DFT results

SevenNet-0 (machine-learned potential) run on tetragonal ZnNa2 in I4/mcm finished: shear modulus (Hill average) = 7.86 GPa, Young's modulus (Hill average) = 20.83 GPa, elastic constant C11 = 25.55 GPa, elastic constant C12 = 14.56 GPa, elastic constant C13 = 15.41 GPa, elastic constant C33 = 39.86 GPa
PET-OMAD-S (machine-learned potential) run on MoP in P-6m2 finished: shear modulus (Hill average) = 111.8 GPa, Young's modulus (Hill average) = 286.5 GPa, elastic constant C11 = 301.5 GPa, elastic constant C12 = 126.4 GPa, elastic constant C13 = 185.7 GPa, elastic constant C33 = 427.5 GPa
PET-OMAD-S (machine-learned potential) run on orthorhombic Mo2Ta in Fmmm finished: shear modulus (Hill average) = 78.06 GPa, Young's modulus (Hill average) = 210.7 GPa, Poisson's ratio (Hill average) = 0.349, longitudinal speed of sound in a polycrystal = 5.115 km/s, transverse speed of sound in a polycrystal = 2.461 km/s, elastic Debye temperature = 326.8 K
EAM (force field) run on Ti2CuAg in P4/mmm finished: shear modulus (Hill average) = 33.05 GPa, Young's modulus (Hill average) = 90.18 GPa, elastic constant C11 = 164.2 GPa, elastic constant C12 = 67.63 GPa, elastic constant C13 = 103.3 GPa, elastic constant C33 = 121.1 GPa
BLYP run on trigonal CdSiMoO6 in P312 finished: shear modulus (Hill average) = 46.16 GPa, Young's modulus (Hill average) = 122.5 GPa, elastic constant C11 = 255.8 GPa, elastic constant C12 = 141.2 GPa, elastic constant C13 = 60.72 GPa
PET-OMat-S (machine-learned potential) run on monoclinic Al8ZrSr in C2/m finished: shear modulus (Hill average) = 28.37 GPa, Young's modulus (Hill average) = 74.22 GPa, Poisson's ratio (Hill average) = 0.308, longitudinal speed of sound in a polycrystal = 5.609 km/s, transverse speed of sound in a polycrystal = 2.955 km/s, elastic Debye temperature = 361.4 K
MACE-MPA-0+D3(BJ) (machine-learned potential) run on alpha-HgI2 finished: shear modulus (Hill average) = 3.05 GPa, Young's modulus (Hill average) = 8.19 GPa, elastic constant C11 = 18.36 GPa, elastic constant C12 = 4.18 GPa, elastic constant C13 = 6.17 GPa, elastic constant C33 = 10.02 GPa [measured: shear modulus 5.85 GPa (tetragonal, 293 K, Hill average of single-crystal elastic constants, ultrasonic pulse)]
PET-OMat-S (machine-learned potential) run on monoclinic B4PAsSb2 in Pm finished: shear modulus (Hill average) = 100.2 GPa, Young's modulus (Hill average) = 233.6 GPa, Poisson's ratio (Hill average) = 0.166, Vickers hardness (empirical estimate) = 15.13 GPa, longitudinal speed of sound in a polycrystal = 6.877 km/s, transverse speed of sound in a polycrystal = 4.354 km/s
MACE-MPA-0 (machine-learned potential) run on hexagonal MoZrN2 in P-6m2 (remark: doubtful: it relaxed to a cell whose proportions differ from the given one's by over 8%) finished: shear modulus (Hill average) = 88.76 GPa, Young's modulus (Hill average) = 235.0 GPa, elastic constant C11 = 383.0 GPa, elastic constant C12 = 214.5 GPa, elastic constant C13 = 170.4 GPa, elastic constant C33 = 228.2 GPa
DFT (PBE) run on CdHgTe2 in P-4m2 finished: shear modulus (Hill average) = 13.30 GPa, Young's modulus (Hill average) = 35.42 GPa, elastic constant C11 = 56.67 GPa, elastic constant C12 = 19.00 GPa, elastic constant C13 = 29.76 GPa, elastic constant C33 = 45.44 GPa
DFT (PBE) run on marcasite-type FeP2 finished: shear modulus (Hill average) = 154.5 GPa, Young's modulus (Hill average) = 360.9 GPa, Poisson's ratio (Hill average) = 0.168, longitudinal speed of sound in a polycrystal = 8.681 km/s, transverse speed of sound in a polycrystal = 5.483 km/s
MACE-MPA-0 (machine-learned potential) run on tetragonal VZr2HfN4 in P4mm finished: shear modulus (Hill average) = 116.6 GPa, Young's modulus (Hill average) = 302.5 GPa, elastic constant C11 = 420.3 GPa, elastic constant C12 = 184.8 GPa, elastic constant C13 = 153.1 GPa, elastic constant C33 = 419.5 GPa
DFT (PBEsol) run on orthorhombic ordered Si0.5Ge0.25Sn0.25 in Pmm2, +1.5% biaxial strain in the (001) plane finished: shear modulus (Hill average) = 43.36 GPa, Young's modulus (Hill average) = 106.5 GPa, energy relative to the unstrained cell = 3.744 meV/atom, mean in-plane stress, positive in tension = 1.689 GPa, Poisson's ratio (Hill average) = 0.228, longitudinal speed of sound in a polycrystal = 5.388 km/s
MACE-MPA-0 (machine-learned potential) run on monoclinic RuTiO4 in P2_1/c finished: shear modulus (Hill average) = 97.75 GPa, Young's modulus (Hill average) = 259.0 GPa, Poisson's ratio (Hill average) = 0.325, longitudinal speed of sound in a polycrystal = 7.990 km/s, transverse speed of sound in a polycrystal = 4.071 km/s, elastic Debye temperature = 630.6 K
DFT (PBEsol) run on tetragonal PdS in P4_2/mmc finished: shear modulus (Hill average) = 20.17 GPa, Young's modulus (Hill average) = 57.18 GPa, elastic constant C11 = 156.1 GPa, elastic constant C12 = 56.42 GPa, elastic constant C13 = 113.1 GPa, elastic constant C33 = 248.2 GPa
PET-MAD-S 1.6 (machine-learned potential) run on trigonal Ti3CN2 in P-3m1 finished: shear modulus (Hill average) = 165.9 GPa, Young's modulus (Hill average) = 408.1 GPa, elastic constant C11 = 466.3 GPa, elastic constant C12 = 139.7 GPa, elastic constant C13 = 155.4 GPa, elastic constant C33 = 433.4 GPa
PET-OMat-S (machine-learned potential) run on rhombohedral ordered W0.625Mo0.375 in R32 finished: shear modulus (Hill average) = 116.0 GPa, Young's modulus (Hill average) = 303.1 GPa, elastic constant C11 = 406.6 GPa, elastic constant C12 = 172.2 GPa, elastic constant C13 = 204.1 GPa, elastic constant C33 = 374.3 GPa
DFT (PBEsol) run on MgO in Fm-3m, -1.5% biaxial strain in the (001) plane finished: shear modulus (Hill average) = 132.4 GPa, Young's modulus (Hill average) = 315.5 GPa, energy relative to the unstrained cell = 4.586 meV/atom, mean in-plane stress, positive in tension = -5.367 GPa, Poisson's ratio (Hill average) = 0.192 [measured: unstrained MgO (Fm-3m): Young's modulus 294 GPa; unstrained MgO (periclase, Fm-3m): shear modulus 129.4 GPa (298 K, Voigt-Reuss-Hill average); unstrained MgO (rock salt, Fm-3m): Poisson's ratio 0.18 (293 K)]
EAM (force field) run on tetragonal MoTa3 in P4/mmm finished: shear modulus (Hill average) = 75.90 GPa, Young's modulus (Hill average) = 202.6 GPa, elastic constant C11 = 316.5 GPa, elastic constant C12 = 130.6 GPa, elastic constant C13 = 167.2 GPa, elastic constant C33 = 273.5 GPa
DFT (PBEsol) run on Sc2InN3 in I4/mmm, +2.4% uniaxial strain along [001] finished: shear modulus (Hill average) = 127.6 GPa, Young's modulus (Hill average) = 311.6 GPa, elastic constant C11 = 415.9 GPa, elastic constant C12 = 89.32 GPa, elastic constant C13 = 109.4 GPa
DFT (PBEsol) run on scheelite ZrGeO4 finished: shear modulus (Hill average) = 92.11 GPa, Young's modulus (Hill average) = 243.0 GPa, elastic constant C11 = 407.0 GPa, elastic constant C12 = 174.6 GPa, elastic constant C13 = 136.8 GPa
MACE-MPA-0 (machine-learned potential) run on fcc Pd finished: shear modulus (Hill average) = 46.28 GPa, Young's modulus (Hill average) = 125.1 GPa, elastic constant C11 = 170.7 GPa, elastic constant C12 = 125.5 GPa, elastic constant C44 = 74.48 GPa, Poisson's ratio (Hill average) = 0.352 [measured: shear modulus 50 GPa, Young's modulus 117 GPa (fcc), C11 226.2 GPa (280 K), C12 176.1 GPa (0 K, adiabatic), C44 70.77 GPa (single crystal, 220 K), Poisson's ratio 0.39 (fcc, 298 K, annealed)]
DFT (PBEsol) run on cubic ordered AgBr0.25Cl0.75 in Pm-3m finished: shear modulus (Hill average) = 8.64 GPa, Young's modulus (Hill average) = 24.65 GPa, highest zone-centre vibration of the computed cell = 173.2 cm⁻¹, energy of mixing from AgCl and AgBr in the Fm-3m structure = 4.569 meV/atom, Poisson's ratio (Hill average) = 0.426, longitudinal speed of sound in a polycrystal = 3.311 km/s
PET-OMAD-S (machine-learned potential) run on orthorhombic AgK2P in Cmcm finished: shear modulus (Hill average) = 13.30 GPa, Young's modulus (Hill average) = 33.57 GPa, Poisson's ratio (Hill average) = 0.262, longitudinal speed of sound in a polycrystal = 3.533 km/s, transverse speed of sound in a polycrystal = 2.006 km/s, elastic Debye temperature = 220.6 K
DFT (PBEsol) run on tetragonal Al5MoTi2 in P4/mmm finished: shear modulus (Hill average) = 67.33 GPa, Young's modulus (Hill average) = 172.1 GPa, elastic constant C11 = 176.8 GPa, elastic constant C12 = 133.3 GPa, elastic constant C13 = 84.85 GPa, elastic constant C33 = 202.8 GPa
PET-OMat-S (machine-learned potential) run on trigonal RuCuAg2 in P3m1 finished: shear modulus (Hill average) = 47.11 GPa, Young's modulus (Hill average) = 127.0 GPa, elastic constant C11 = 240.1 GPa, elastic constant C12 = 127.3 GPa, elastic constant C13 = 83.28 GPa, elastic constant C33 = 201.3 GPa
PET-OMAD-S (machine-learned potential) run on orthorhombic Al2Cu in Cmcm finished: shear modulus (Hill average) = 33.39 GPa, Young's modulus (Hill average) = 89.91 GPa, Poisson's ratio (Hill average) = 0.346, longitudinal speed of sound in a polycrystal = 5.557 km/s, transverse speed of sound in a polycrystal = 2.695 km/s, elastic Debye temperature = 372.8 K [measured: Al2Cu (I4/mcm): shear modulus 41.4 GPa (4.2 K, ultrasonic pulse-echo), Poisson's ratio 0.34 (4.2 K, ultrasonic pulse-echo), Debye temperature 402 K (single crystal, from elastic constants, pulse-echo-overlap elastic constants at 4.2 K); Al2Cu (theta phase, I4/mcm): Young's modulus 109.9 GPa (4.2 K, pulse-echo-overlap ultrasound)]
DFT (PBEsol) run on trigonal SnGaSrH in P3m1, -0.8% biaxial strain in the (0001) plane finished: shear modulus (Hill average) = 34.67 GPa, Young's modulus (Hill average) = 83.44 GPa, elastic constant C11 = 123.8 GPa, elastic constant C12 = 33.14 GPa, elastic constant C13 = 21.76 GPa
DFT (PBEsol) run on SnSi3 in P-4m2 finished: shear modulus (Hill average) = 46.93 GPa, Young's modulus (Hill average) = 116.8 GPa, elastic constant C11 = 146.7 GPa, elastic constant C12 = 29.25 GPa, elastic constant C13 = 52.56 GPa, elastic constant C33 = 122.7 GPa
PET-OMAD-S (machine-learned potential) run on GaBPSb in P3m1 finished: shear modulus (Hill average) = 56.84 GPa, Young's modulus (Hill average) = 140.1 GPa, elastic constant C11 = 164.2 GPa, elastic constant C12 = 60.05 GPa, elastic constant C13 = 26.28 GPa, elastic constant C33 = 232.4 GPa
DFT (PBEsol) run on rocksalt BaSe in Fm-3m, +0.75% biaxial strain in the (001) plane finished: shear modulus (Hill average) = 22.62 GPa, Young's modulus (Hill average) = 56.62 GPa, energy relative to the unstrained cell = 1.013 meV/atom, mean in-plane stress, positive in tension = 0.733 GPa, Poisson's ratio (Hill average) = 0.252
PET-OMat-S (machine-learned potential) run on cubic TiMo3 in Pm-3n finished: shear modulus (Hill average) = 88.70 GPa, Young's modulus (Hill average) = 232.4 GPa, elastic constant C11 = 384.0 GPa, elastic constant C12 = 113.6 GPa, elastic constant C44 = 66.46 GPa, Poisson's ratio (Hill average) = 0.310